Calculated properties

At the r2SCAN level, Ba3CaMg4 in P4/mmm shows a compression modulus of 18 GPa. According to r2SCAN, ScAg4In in #216 has a compression modulus of 96 GPa. According to PBEsol, SnSi13 in #160 has a compression modulus of 87 GPa. According to r2SCAN, Co (cobalt) in #213 has a compression modulus of 219 GPa. In the lab, Co (P63/mmc) shows a bulk modulus of 185 GPa (compressibility). According to r2SCAN, Ca8Pt2Ag in #8 has a compression modulus of 28 GPa. According to r2SCAN, RuPdZnAl in #216 has a compression modulus of 194 GPa. At the r2SCAN+rVV10 level, C5H7BClNO2 in Pc shows a compression modulus of 17 GPa. At the r2SCAN level, La5Ni4Cu2In11 in #65 shows a compression modulus of 76 GPa. According to r2SCAN, VCoRuAl in #216 has a compression modulus of 219 GPa. At the optB88-vdW level, LiI in Fm-3m shows a compression modulus of 22 GPa. Experiment gives LiI (Fm-3m) a bulk modulus of 17 GPa (298 K). According to r2SCAN, Ti4Co3Ir in R-3m has a compression modulus of 181 GPa. At the PBE0 level, Cs2PbF6 in #164 shows a compression modulus of 19 GPa. At the r2SCAN level, Mg2Zn3Ga3 in Pmmm shows a compression modulus of 66 GPa. At the r2SCAN level, CaNiSi2O6 clinopyroxene shows a compression modulus of 126 GPa. Experiment gives CaNiSi2O6 (C2/c) a bulk modulus of 124 GPa (single crystal, single-crystal X-ray P-V data to 7.76 GPa). At the LDA level, K2TeO4 in I-42m shows a compression modulus of 21 GPa. According to PBEsol, Al2S2Se in #109 has a compression modulus of 29 GPa. According to r2SCAN, Hf2NbIn in Cmcm has a compression modulus of 122 GPa. According to r2SCAN+rVV10, Bi14GeTcAs8S12 in #156 has a compression modulus of 42 GPa. According to r2SCAN, Ni3PtZn4 in Pmmm has a compression modulus of 175 GPa. At the r2SCAN+rVV10 level, CdZn3Te4 in #215 shows a compression modulus of 49 GPa. According to r2SCAN, Ti4MoRu3 in #123 has a compression modulus of 216 GPa. According to PBEsol, MoPt2Al4 in #166 (on the lattice of CrPt2Al4) has a compression modulus of 187 GPa. At the r2SCAN+U level, AgCo(SO4)2 in #2 shows a compression modulus of 44 GPa. According to r2SCAN, LaY3Au2 in #123 has a compression modulus of 54 GPa.